Formula	Space group	Case	Functional	Remark	Result	expt.
NiNaF₄	P2₁/c, No. 14	-	r2SCAN+U	-	main component Vzz of the EFG tensor at Na 1.30 ×10²¹ V/m²; asymmetry parameter of the electric field gradient at Na 0.71; magnitude of CQ(Na) 3.27 MHz; frequency of the uppermost Na NQR line 1.77 MHz; main component Vzz of the EFG tensor at Ni -5.49 ×10²¹ V/m²; asymmetry parameter of the electric field gradient at Ni 0.14	-
CdMg₅O₆	C2/m, No. 12	temperature: 300 K	r2SCAN	-	a-axis lattice thermal conductivity of a single 100 nm grain 5.9 W/m·K; grain-interior phonon thermal conductivity parallel to b at 100 nm grain size 4.9 W/m·K; phonon thermal conductivity in the c direction inside one 100 nm grain 6.3 W/m·K	-
Al₂CuNi₃(110) surface	P4/mmm, No. 123	slab thickness = 8.2 Å	v2-sregTM	-	vacuum work function 4.83 eV	-
RbLiHgF4	P21/m	-	r2SCAN	-	E above hull 45 meV/atom; cohesive energy per atom 3.31 eV/atom; crystal density 5.66 g/cm^3; energy of formation including the spin-orbit interaction -2.406 eV/atom	-
AlIr₂ScLa	I4̄m2, No. 119	-	r2SCAN	-	reflectance dip wavelength 700 nm; reflectivity at the dip 45 %	-
GaCo₂Tm₆	Immm, No. 71	-	r2SCAN	-	volume 22.6 Å^3/atom	-
ReNiPdSe6	P312	on the lattice of MnNiPdSe6	HSE06	-	computed electronic band gap 0.00 eV	-
Cu7In	Fm-3m	-	GFN1-xTB (tight binding)	-	softest optical mode frequency at q = 0 (negative if unstable) 37.04 cm⁻¹	-
GaIn₃As₄	I4/mmm, No. 139	(001)-plane biaxial strain: -1.6%	BEEF-vdW	-	N(E) within ~0.2 eV of EF 0.564 states/eV per atom	-
C₁₂H₂₆O₂	P2₁/c, No. 14	-	r2SCAN+rVV10	-	E above hull 64 meV/atom; cohesive energy per atom 4.25 eV/atom; crystal density 1.19 g/cm^3	-
Sn₂CoTa₆	P6̄2m, No. 189	-	r2SCAN	-	modulus of elasticity in shear 74.4 GPa; E-modulus 197 GPa; Poisson ratio (ν) 0.32; crystal density 14.2 g/cm^3; bulk modulus under hydrostatic loading 187 GPa; universal anisotropy index (5G_V/GR + KV/KR − 6) 0.04	-
a-(GeO₂)₀.₄₈₄(ZrO₂)₀.₃₄₁(Nb₂O₅)₀.₀₉₉(SiO₂)₀.₀₇₇	-	-	r2SCAN+rVV10	a learned potential made the glass	mass per unit volume 4.385 g/cm^3; E-modulus 82.241 GPa; mean coordination of the cations 5.098; mean bond distance 1.936 Å; ΔE_form -2.595 eV/atom	-
V5Ge3	I4/mcm	(101) surface, ending in V over Ge	r2SCAN	-	outward displacement of the outermost V atoms relative to the slab centre -0.29 Å	-
WZr₂Si₂	P4/mbm, No. 127	-	r2SCAN	-	CIELAB lightness 76; a* 0.00; CIELAB b* 2; C* 2	-
L10 platinum manganese	-	-	PBEsol	-	formation energy per atom -0.38 eV/atom	-
Sr₂H₂BrI	P4mm, No. 99	-	PBEsol	-	softest optical mode frequency at q = 0 (negative if unstable) 71.57 cm⁻¹; average electronic part of the relative permittivity 4.346; mean long-wavelength refractive index 2.085; birefringence Δn (ne − no) 0.013	-
IrTi₃Zr₂	P6₃/mmc, No. 194	-	r2SCAN	-	CIELAB lightness 79; a* 5; CIELAB b* 6; C* 8	-
Bi₂ThLi₂	P3̄m1, No. 164	-	PBEsol	-	volume 27.6 Å^3/atom	-
Nb₅Se₄	I4/m, No. 87	-	r2SCAN	-	main component Vzz of the EFG tensor at Se 4.96 ×10²¹ V/m²; asymmetry parameter of the electric field gradient at Se 0.43	-
Ca3Co2O6	C2/c	-	r2SCAN+U	-	electron DOS effective mass 23 m0; effective density of states at the conduction band edge at 300 K 2.8e+21 per cm³; separation between the lowest conduction band and the next one of the same spin 0.00 eV; hole effective mass 4.7 m0; valence band DOS mass 7.0 m0; hole effective density of states (Nv) at 300 K 4.7e+20 per cm³	-
monoclinic hafnium dioxide	-	Sn-for-Hf substitution neighboring a Mg-for-Hf substitution (Sn_Hf–Mg_Hf)	r2SCAN	-	pair binding energy for (Mg_Hf-Sn_Hf)× from Mg_Hf× + Sn_Hf× (positive = bound) 0.26 eV; pair binding energy for (Mg_Hf-Sn_Hf)′′ from Mg_Hf′′ + Sn_Hf× (positive = bound) 0.06 eV; pair binding energy for (Mg_Hf-Sn_Hf)′′′′ from Mg_Hf′′ + Sn_Hf′′ (positive = bound) -0.43 eV	-
InSr₈	I4/mmm, No. 139	-	r2SCAN	-	main component Vzz of the EFG tensor at In -6.68 ×10²¹ V/m²; asymmetry parameter of the electric field gradient at In 0.00; magnitude of CQ(In) 125 MHz; frequency of the uppermost In NQR line 20.8 MHz	-
cobalt(II) carbonate	R3̄c, No. 167	-	r2SCAN+U	-	main component Vzz of the EFG tensor at Co 10.0 ×10²¹ V/m²; asymmetry parameter of the electric field gradient at Co 0.00; magnitude of CQ(Co) 102 MHz; frequency of the uppermost Co NQR line 21.8 MHz; main component Vzz of the EFG tensor at C 3.02 ×10²¹ V/m²; asymmetry parameter of the electric field gradient at C 0.00	-
AlCo₂Sc₃	P4/mmm, No. 123	-	r2SCAN	-	optical absorption per unit volume of a small spherical particle in water between 400 and 700 nm 12 μm²/μm³; optical absorption per unit volume of a small spherical particle in water between 700 and 1350 nm 6.8 μm²/μm³	-
alpha-aluminium oxide	-	Cu interstitial defect neighboring a Ca-for-Al substitution (Cuᵢ–Ca_Al)	r2SCAN	the host may rearrange around Ca_Al–Cu_i(-2)	metastable E(-/2-) - E_VBM 6.11 eV	-
InAl4As2Sb3	Cm	-1% uniaxial strain along [010]	LMBJ	-	computed Eg^dir 1.377 eV	-
SnCd₂Cs₂Te₄	C2/m, No. 12	-	mTASK	doubtful	conduction-band effective mass 0.33 m0	-
Cr2O3	R-3c	-	r2SCAN0	-	volume 9.6 Å^3/atom	volume = 9.64 Å³/atom (diffraction)
Ca₃IrC₃N₃	P6₃/m, No. 176	hole carriers	HSE06+SOC	-	highest power factor normalised by the relaxation time at 300 K 25 ×10¹⁰ W/(m K² s); highest power factor normalised by the relaxation time at 600 K 28 ×10¹⁰ W/(m K² s); highest power factor normalised by the relaxation time at 900 K 25 ×10¹⁰ W/(m K² s)	-
GaMgSm	P6̄2m, No. 189	-	HSE06	-	intrinsic Saa(300 K) -4 uV/K; intrinsic Saa(600 K) -12 uV/K; intrinsic Saa(900 K) -28 uV/K; intrinsic Scc(300 K) -26 uV/K; intrinsic Scc(600 K) -38 uV/K; intrinsic Scc(900 K) -32 uV/K	-
MnLi₂Br₄	Cmmm, No. 65	-	HSE06	-	magnitude of the largest Mn magnetic moment within atomic spheres 4.57 Bohr magnetons	-
AlSr₂GeP	P2₁/m, No. 11	C-for-P substitution (C_P)	r2SCAN+rVV10 with HSE06 band edges	-	ZPL position for electron capture by a center of charge 0 0.40 eV; E_rel (e⁻ capture at q = 0) 0.25 eV; mean phonon energy ħω for electron capture at q = 0 24 meV; lower bound on the Huang–Rhys factor S for electron capture in charge state 0 10.6; classical energy barrier to non-radiative electron capture by the defect in charge state 0 0.02 eV	-